Computed values

Within DFT-r2SCAN, Ca6Ni2Au (No. 71) is found to have a volume per atom of 27.4 Å³/atom. Within r²SCAN+D3(BJ), CuAlS2 (No. 6) (0.5 GPa) is found to have a volume per atom of 18.1 Å³/atom. Measurements on CuAlS2 (I-42d) at ambient pressure find a volume of 18.57 Å³/atom (diffraction). Ni2RuIr (Cm) was studied in DFT-r2SCAN, where its volume per atom equals 12.2 Å³/atom. Na2CuZnF6 (No. 14) was studied in DFT-r2SCAN, where its volume per atom equals 11.6 Å³/atom.